crystal & symmetry & system & functional & remark & result & measured \\
\hline
Ba2BiNbO6 & C2/m & - & HSE & - & theoretical least direct gap 3.15 eV; theoretical band gap with spin-orbit coupling 2.66 eV; theoretical least direct gap with spin-orbit coupling 2.72 eV & Ba2BiNbO6 (double perovskite, R-3): smallest direct gap = 3.24 eV (film, UV-vis transmission and reflection), band gap = 2.8 eV (film, 300 K, UV-vis-NIR absorption) \\
h-boron nitride & P63/mmc & complex formed by a C-on-B substitution and a Mg-on-B substitution (CB–MgB) & HSE & C_B–Mg_B(-2) has rearranged away from the named sites & net spin moment (charge -2) 0 μB & - \\
enargite-type copper thiophosphate & - & Cu vacancy defect (VCu), Wyckoff position 2a at (0, 0.15, 0), chemical potentials most favourable to the defect & r2SCAN with HSE06 band edges & - & formation energy with Fermi level in mid gap -0.66 eV & - \\
S3Sc6Se2 & C2/m & - & HSE & - & theoretical band gap 0.0 eV & - \\
AlGa3Ni3Pd & R3 & - & r²SCAN & - & shear modulus 68.5 GPa; Young's modulus 180 GPa; Poisson ratio 0.32; density 8.39 g/cm³; hydrostatic bulk modulus 163 GPa; universal anisotropy index 0.08 & - \\
RbNTeO3F4 & P-1 & (010) surface, ending in F over F and O, from the bulk band edges & HSE & - & surface electron affinity 3.1 eV & - \\
ordered Sr0.25Ca0.75O(210) surface & Pm-3m & - & r²SCAN & - & surface energy 1.1 J/m² & - \\
ordered Ga0.5Al1.5NAs & Cmm2 & - & mBEEF & - & density of states within about 0.4 eV of the Fermi level 0.133 states/eV per atom & - \\
CuPt4Sb3Sr2 & P-4m2 & - & r²SCAN & - & mean Bader charge (Sr) 1.45 e; mean Bader charge (Pt) -1.03 e; mean Bader charge (Cu) 0.16 e; mean Bader charge (Sb) 0.36 e & - \\
Mg2Pd3Sn & R-3m & - & r²SCAN & - & reflectance (450 nm) 53 %; reflectance (550 nm) 66 %; reflectance (633 nm) 66 %; reflectance (650 nm) 66 % & - \\
Rb2HAsO4·2H2O & P21/c & - & r²SCAN & - & mean Bader basin volume (Rb) 26.7 Å³; mean Bader basin volume (H) 1.6 Å³; mean Bader basin volume (As) 8.3 Å³; mean Bader basin volume (O) 18.8 Å³ & - \\
La3OP2 & Pnma & - & r²SCAN & - & plasma frequency 1.83 eV; rms Fermi velocity 2.00 ×10⁵ m/s; resistivity times mean free path 31.3 ×10⁻¹⁶ Ω m²; lowest plasma frequency 1.17 eV; highest plasma frequency 2.69 eV; resistivity times mean free path along best axis 15.4 ×10⁻¹⁶ Ω m² & - \\
AlMn2Sc & P4mm & - & r²SCAN & - & states at the Fermi level per eV per atom of its element (Sc 3d) 0.37; states at the Fermi level per eV per atom of its element (Mn 3d) 0.41; states at the Fermi level per eV per atom of its element (Al 3p) 0.24 & - \\
Sr2YHfO6 & P21/c & - & r²SCAN & - & field gradient Vzz (Hf) 4.06 ×10²¹ V/m²; field gradient's asymmetry (Hf) 0.27; quadrupole coupling size (Hf) 331 MHz; highest NQR line (Hf) 70.3 MHz & - \\
Al3Co3Si & R-3m & - & r²SCAN & - & reflectance (450 nm) 35 %; reflectance (550 nm) 46 %; reflectance (633 nm) 52 %; reflectance (650 nm) 54 % & - \\
AlNaP2S6 & Fdd2 & CB electrons & r2SCAN + SOC & - & highest power factor over relaxation time (300 K) 7.3 ×10¹⁰ W/(m K² s); highest power factor over relaxation time (600 K) 17 ×10¹⁰ W/(m K² s); highest power factor over relaxation time (900 K) 24 ×10¹⁰ W/(m K² s) & - \\
tantalum dioxide (TaO2) & I41/a & - & r2SCAN + SOC & The undoped crystal's own electrons and holes change the coefficient by 10 μV/K or more up to 10¹⁹ per cm³ at 600 K and up to 10²⁰ at 900 K, and the second set's often at heavier doping and lower temperature too. Those values, of which some even have their sign reversed, hang on the gap, and on giving electrons and holes the same relaxation time. r2SCAN usually makes a gap too narrow. HSE06 gives these bands a gap of 1.32 eV; The holes are so heavy that they may hop rather than move in bands, which the calculation assumes & undoped Seebeck coefficient (600 K) -303 μV/K; undoped Seebeck coefficient (900 K) -218 μV/K & - \\
Nd2Se5Zr & Pnma & - & r²SCAN & - & electron effective mass 0.68 electron masses & - \\
Er2O4Sr & Pnma & - & r²SCAN & - & elastic constant (C44) 78.3 GPa; elastic constant (C55) 67.3 GPa; elastic constant (C66) 65.5 GPa & - \\
Ca2MnSnCl8 & P2/m & - & r2SCAN+U+rVV10 & - & hole mass (at 3° from [10−1]) 0.73 m_e; hole mass (along b) 0.98 m_e; hole mass (at 6° from [101]) 9.3 m_e & - \\
C14H10Br2Cu2N4 & P21/c & - & r2SCAN+rVV10 & - & electron mass (at 14° from the normal to the ab plane) 0.96 m_e; electron mass (at 14° from a) 3.9 m_e; electron mass (along b) 12 m_e & - \\
Nd2PaRb2S6 & C2/m & - & HSE & 4f levels left out & theoretical least direct gap 1.87 eV & - \\
AsIr2SbSe2 & P21 & -0.75% strain applied along the [001] axis & r2SCAN+D3(BJ)-ATM & - & theoretical smallest direct gap 1.710 eV & - \\
MoSSe monolayer (Se side down) supported on TaN(110) & - & - & r2SCAN+rVV10 & - & unrelaxed work of separation 1.305 J/m²; spacing 2.616 Å; work function of the contact 4.351 eV; change of vacuum level on adding the sheet 0.574 eV & - \\
Ag2CdGeS3Se & Cm & - & HSE12s & - & electron effective mass 0.17 electron masses & - \\
ordered Mg0.5Zn0.5Cu2Al & P4/mmm & - & r²SCAN & - & electrons per atom (filled shells, Cu 3d) 9.8; band centre from the Fermi level (filled shells, Cu 3d) -3.90 eV; electrons per atom (filled shells, Zn 3d) 10; band centre from the Fermi level (filled shells, Zn 3d) -8.01 eV; electrons per atom (filled shells, Al 3p) 3.2; band centre from the Fermi level (filled shells, Al 3p) -3.80 eV & - \\
SrRh4P2 & P42/mnm & - & r²SCAN & - & width of hyperbolic range 0.00 eV; mean interband ε2 from 800 to 2500 nm 35 & - \\
ordered Ga0.875Al0.125Se0.875S0.125 & P3m1 & neutral Ga-on-Se antisite (GaSe) (site 6 of 7), 48-atom simulation cell & r2SCAN+D3(BJ) & doubtful: the moment doesn't fit the electron count, so bands are partly filled on this k-mesh & net spin moment of the cell 0.625 μB; largest spin moment on one atom 0.097 μB & - \\
LiSi2P3 & Cc & start: r²SCAN & GW (G0W0@r2SCAN) & - & theoretical band gap 1.7 eV & - \\
Cl6NaPuV & P-31c & - & r2SCAN+U & - & theoretical band gap 1.5 eV & - \\
Pt3Rb2S4 & Fmmm & - & r2SCAN and r2SCAN+rVV10 & - & electronic permittivity 5.98; ionic permittivity 3.01; refractive index 2.44; birefringence 0.538; reflectance below the gap 0.176; electronic polarisability 32.7 Å³ per formula unit & - \\
CIr6Sc2 & Fm-3m & - & r²SCAN & - & nearest neighbours (Ir–C) 2.05 Å; nearest neighbours (Sc–Ir) 2.82 Å & - \\